{"compound": "Cs2ReBr6", "space_group": "Fm-3m", "method": "HSE06", "theoretical direct gap Eg^dir [eV]": 2.87}
{"compound": "MgMoO12P3Ti", "space_group": "R3c", "method": "HSE06", "theoretical direct gap Eg^dir [eV]": 1.40}
{"compound": "O11P2W2", "space_group": "Pnma", "method": "HSE06", "theoretical direct gap Eg^dir [eV]": 4.46}
{"compound": "MgZnS2", "space_group": "I-42d", "method": "HSE06", "theoretical direct gap Eg^dir [eV]": 3.98}
{"compound": "Ge2Na2O7Sn2", "space_group": "P-3", "method": "HSE06", "theoretical direct gap Eg^dir [eV]": 3.80, "theoretical energy gap including spin-orbit interaction [eV]": 2.74, "theoretical minimum direct band gap with spin-orbit coupling [eV]": 3.78}
{"compound": "Ag2O4Pu", "space_group": "P2/m", "method": "HSE06", "theoretical direct gap Eg^dir [eV]": 1.83}
{"compound": "ordered GaSb0.5P0.5", "space_group": "I-42d", "method": "HSE06", "theoretical direct gap Eg^dir [eV]": 1.61, "theoretical energy gap including spin-orbit interaction [eV]": 1.48}
{"compound": "C10H18CuN2O8", "space_group": "P21/c", "method": "HSE06", "theoretical direct gap Eg^dir [eV]": 3.49}
{"compound": "Cs2Hg3I8", "space_group": "Cm", "system": "geometry from r2SCAN plus rVV10 nonlocal correlation", "method": "HSE06 with spin-orbit coupling", "theoretical direct gap Eg^dir [eV]": 2.31}
{"compound": "Fr2RbMoF6", "space_group": "Fm-3m", "method": "HSE06", "theoretical direct gap Eg^dir [eV]": 3.76}
{"compound": "ordered Hg0.25Zn0.75O", "space_group": "Pmn21", "method": "HSE06", "theoretical direct gap Eg^dir [eV]": 1.23, "theoretical energy gap including spin-orbit interaction [eV]": 1.22, "theoretical minimum direct band gap with spin-orbit coupling [eV]": 1.22}
{"compound": "BaCaCdSb2", "space_group": "Cmc21", "method": "HSE06", "theoretical direct gap Eg^dir [eV]": 1.04, "theoretical energy gap including spin-orbit interaction [eV]": 0.59, "theoretical minimum direct band gap with spin-orbit coupling [eV]": 0.89}
{"compound": "Mn2VSbO6", "space_group": "P21/c", "method": "HSE06", "theoretical direct gap Eg^dir [eV]": 3.18, "theoretical energy gap including spin-orbit interaction [eV]": 3.13}
{"compound": "Zn5Se4S", "space_group": "I-4", "method": "HSE06", "theoretical direct gap Eg^dir [eV]": 2.64, "experiment": "ZnS0.2Se0.8 (P63mc): band gap 2.84 eV (nanostructure, UV-vis absorption edge)"}
{"compound": "LiSbSr", "space_group": "Pnma", "method": "HSE06", "theoretical direct gap Eg^dir [eV]": 1.20, "theoretical energy gap including spin-orbit interaction [eV]": 1.03}
{"compound": "MgCdSi2P4", "space_group": "I-4", "method": "HSE06", "theoretical direct gap Eg^dir [eV]": 2.11, "theoretical energy gap including spin-orbit interaction [eV]": 2.10}
{"compound": "BaCINO", "space_group": "Pnma", "method": "HSE06", "theoretical direct gap Eg^dir [eV]": 5.66, "theoretical energy gap including spin-orbit interaction [eV]": 5.34, "theoretical minimum direct band gap with spin-orbit coupling [eV]": 5.34}
{"compound": "BrPSe", "space_group": "P21/c", "method": "HSE06", "theoretical direct gap Eg^dir [eV]": 2.70, "theoretical energy gap including spin-orbit interaction [eV]": 2.51}
{"compound": "Li2Mg3Cl8", "space_group": "C2/m", "method": "HSE06", "theoretical direct gap Eg^dir [eV]": 6.88, "theoretical energy gap including spin-orbit interaction [eV]": 6.85}
{"compound": "C3O11Tl4U", "space_group": "C2/c", "method": "HSE06", "theoretical direct gap Eg^dir [eV]": 3.48, "theoretical energy gap including spin-orbit interaction [eV]": 3.30, "theoretical minimum direct band gap with spin-orbit coupling [eV]": 3.30}
{"compound": "AcNbO4", "space_group": "Pnma", "method": "HSE06", "theoretical direct gap Eg^dir [eV]": 4.72, "volumetric mass density [g/cm^3]": 7.25, "decomposition energy ΔEd (compound minus competing phases) [meV atom⁻¹]": 24}
{"compound": "AuNa2O2Rb", "space_group": "Pnnm", "method": "HSE06", "theoretical direct gap Eg^dir [eV]": 3.49}
{"compound": "FK5O13Si4Y2", "space_group": "P21/m", "method": "HSE06", "theoretical direct gap Eg^dir [eV]": 6.19, "theoretical energy gap including spin-orbit interaction [eV]": 6.17}
{"compound": "Na2SrF4", "space_group": "I41/amd", "method": "HSE06", "theoretical direct gap Eg^dir [eV]": 8.40, "theoretical energy gap including spin-orbit interaction [eV]": 8.37}